DFT results

| formula | space group | case | method | remark | result | measured |
|---|---|---|---|---|---|---|
| Cu2ZnSiS4 | Pc | Co on Zn's site | DD-RSH-CAM | - | (1−/0) CTL above the VBM 3.55 eV; (1−/0) CTL below the CBM 0.19 eV | - |
| orthorhombic Ba2Mg5Ag4 | #69 | - | r²SCAN | - | incompressibility 36 GPa | - |
| orthorhombic Ca5Te4Se | #71 | - | r²SCAN+rVV10 | - | volume 30.7 Å^3/atom | - |
| tetragonal FeNi9Cu2 | #123 | - | r²SCAN | - | plasma frequency 5.66 eV; rms electron group velocity at EF 4.40 ×10⁵ m/s; figure of merit ρ0λ 9.13 ×10⁻¹⁶ Ω m²; minimum plasma frequency 5.60 eV; ħω_p (max) 5.78 eV; ρλ product along the best axis 9.01 ×10⁻¹⁶ Ω m² | - |
| orthorhombic Zn3Se2Te | #25 | - | LDA | - | volume 23.6 Å^3/atom | - |
| TbMgCo4 | F-43m | (111) surface, ending in half a plane of Co over Tb and, on the other side, ending in half a plane of Co over Mg | r²SCAN | - | surface energy averaged over both terminations 1.62 J/m²; mean tensile surface stress averaged over in-plane directions 2.6 N/m | - |
| tetragonal Al5AsSb4 | #82 | - | GGA-PBEsol | without LO-TO splitting | highest-frequency Γ mode without LO–TO splitting 327 cm^-1 | - |
| triclinic C26H28N6O4S2 | #2 | - | r²SCAN+rVV10 | - | N 2p orbital occupancy per atom 3.6; DOS-weighted average of E − E_VBM over occupied N 2p states -4.05 eV; S 3p orbital occupancy per atom 2.6; DOS-weighted average of E − E_VBM over occupied S 3p states -4.41 eV | - |
| Ba4AuN | Cmcm | - | r²SCAN | - | Im ε_inter at ħω = 3 eV 4.6; Im ε_inter at ħω = 5 eV 4.3 | - |
| RbCa2PuCl8 | P2/m | - | r²SCAN+U | - | site-projected magnetic moment of Pu 4.72 Bohr magnetons | - |
| NaCdPS4 | I-4 | - | GGA-PBEsol | - | orientationally averaged effective hole mass (harmonic average) 1.575 m0 | - |
| rhombohedral Ti2FeNiSb2 | #160 | - | r²SCAN | - | principal EFG component Vzz at the Fe site 1.54 ×10²¹ V/m²; electric field gradient asymmetry η at the iron nucleus 0.00; principal EFG component Vzz at the Ni site -1.04 ×10²¹ V/m²; electric field gradient asymmetry η at the nickel nucleus 0.00; size of the Ni NMR quadrupolar coupling CQ 4.06 MHz; highest Ni NQR frequency 2.03 MHz | - |
| hexagonal KAlO2 | #194 | - | GGA-PBEsol | - | volume 11.1 Å^3/atom | KAlO2 (Pbca): volume 14.35 Å³/atom (diffraction) |
| orthorhombic SrTeO4 | #60 | Sr self-interstitial, in the growth that favours it most | r²SCAN with HSE06 band edges | further charges may be stable | defect formation energy of the +2 charge state for EF at the valence band edge -2.77 eV; defect formation energy of the +1 charge state for EF at the valence band edge 0.59 eV; defect formation energy of the 0 charge state for EF at the valence band edge 3.61 eV | - |
| C14H12O8S4 | P-1 | - | r²SCAN+rVV10 | - | dNN(C–H) 1.09 Å; dNN(C–O) 1.21 Å; shortest C–C bond length 1.35 Å; dNN(C–S) 1.74 Å | - |
| cubic TiRh7 | #225 | -2% biaxial strain in the (110) plane | HSE | - | calculated bandgap energy 0.00 eV | - |